Calculated properties

[r2SCAN] La₂Pd₂O₇ (Fd3̄m, #227): splitting of the top two valence bands = 0.00 eV
[r2SCAN] B2 GdRh: volume per atom = 20.5 Å3/atom [experimental value: volume = 20.27 Å³/atom (diffraction)]
[r²SCAN+U+rVV10] CsMn2GeI8 (C2/m): spin polarization of the current = 34 %
[r²SCAN with HSE06 band edges] W₃Be/zirconia (remark: a learned potential made the glass; doubtful): Φ_Bp = 3.861 eV
[PBEsol+DMFT at 600 K with a fixed double counting] TiVN₂ (I4₁/amd, #141), double counting: fixed, bands: pbesol, kelvin: 600: magnetic-ion contribution to the states at the poorer edge of the DMFT gap (0 if there is no gap or a wide band sets it) = 0.00 %
[MACE-MPA-0 (machine-learned potential)] MnFe2Ni (P4/mmm), -0.8% biaxial strain in the (001) plane: volume per atom = 11.1 Å3/atom
[r2SCAN] CuInGeS₄ (I4̄, #82) (remark: signs depend on the cell's orientation): d14 = 3.4 pC/N, d15 = 3.4 pC/N, d31 = 4.3 pC/N, d36 = 12.3 pC/N
[r²SCAN+U] NaNpW₂O₈ (I4̄, #82): neptunium site moment = 3.49 μB
[r2SCAN] Mg₃Rh₂ (P4/mbm, #127): electric field gradient V_zz at Rh = 2.61 ×10²¹ V/m², η of the EFG at Rh = 0.04
[HISS] NaBiHf₂O₆ (C2/m, #12): calculated widest gap in the density of states around E_F = 4.807 eV, calculated energy gap between occupied and unoccupied states = 4.807 eV
[r2SCAN] MnBe₂ (P6₃/mmc, #194), (101̄0) facet, terminated by 2 Be, with 2 Be and 2 Be beneath and, on the other side, Mn₂Be-terminated, with Mn₂Be beneath: average surface formation energy = 2.71 J m⁻², half the trace of the mean surface stress tensor (tensile positive) = 0.3 N/m
[r2SCAN] Ni₉Ga₂Te (P4/mmm, #123): plasma energy ħω_p = 2.59 eV, square root of the mean-square Fermi velocity = 2.19 ×10⁵ m/s, interconnect figure of merit ρλ = 20.0 ×10⁻¹⁶ Ω m², smallest principal plasma frequency = 1.48 eV, highest plasma frequency ω_p in any direction = 3.00 eV, ρλ along the most favorable axis = 15.2 ×10⁻¹⁶ Ω m²